- Mg2Y in Fd-3m: DFT-r2SCAN volume 26.1 Å³/atom; vs experiment: Mg2Y (P63/mmc): volume 25.47 Å³/atom (diffraction)
- Sc2Te in I4/mmm, (001) plane strained biaxially by +3%: BEEF-vdW volume 23.7 Å³/atom
- DyRuAsO in P4/nmm: DFT-r2SCAN volume 16.5 Å³/atom; vs experiment: volume 16.20 Å³/atom (295 K, diffraction)
- Ag2Al2SSe3 in C2, +2.4% [100] uniaxial strain: DFT-PBEsol volume 23.2 Å³/atom
- W2CoNiSi2 in R-3m: PET-OMat-S (machine-learned potential) volume 14.8 Å³/atom
- Cs3Ba2NpS6 in C2/m: r2SCAN+rVV10 volume 33.5 Å³/atom
- La2Ag3Al5 in Ibam: DFT-r2SCAN volume 21.2 Å³/atom
- YMgO2F in R3m: DFT-r2SCAN volume 13.0 Å³/atom
- Mg2HgZn3Se6 in P3m1: DFT-HSE06 volume 25.2 Å³/atom
- HgCd3SeTe3 in R3m: SevenNet-0 (machine-learned potential) volume 35.0 Å³/atom
- In2Sn2Bi3 in Cmmm: r2SCAN+rVV10 volume 29.6 Å³/atom
- ZrMo6O20 in C2/m: rev-vdW-DF2 volume 14.5 Å³/atom
- Sr3In2O5Se in P4/mmm: DFT-r2SCAN volume 17.4 Å³/atom
- Zr5SSe9 in P3m1, under an applied pressure of 1.5 GPa: r2SCAN+rVV10 volume 24.3 Å³/atom
- Ba2GaAl in R3m: PET-OMat-S (machine-learned potential) volume 40.9 Å³/atom
- HfPd6Zn in P4/mmm: DFT-r2SCAN volume 15.2 Å³/atom
- InTi3N5 in P-1: DFT-r2SCAN volume 11.4 Å³/atom
- CaMgPd2Ge2 in P-3m1: DFT-r2SCAN volume 18.9 Å³/atom
- ScTaIr2 in P4/mmm: DFT-r2SCAN volume 16.3 Å³/atom
- MnSn2S4 in Imma: DFT-r2SCAN volume 22.4 Å³/atom
- HfZrPd4Zn2 in P4/mmm: DFT-r2SCAN volume 16.1 Å³/atom
- Sc3Ir4P4 in Immm: DFT-r2SCAN volume 15.1 Å³/atom
- WCu2Zn in P4/mmm: DFT (LDA) volume 12.5 Å³/atom
- Na2Li2NiF6 in P-31m: r2SCAN+U volume 10.6 Å³/atom